DFT results

r²SCAN+D3 run on Ru2MnGe [Fm-3m] finished: spin contribution to the Mn magnetic moment = 3.35 μ_B; vs lab value: ordered moment = 3.8 μB (for Mn, neutron diffraction)
r²SCANh run on K2Mn(SO4)2·2H2O [P-1] finished: spin contribution to the Mn magnetic moment = 4.28 μ_B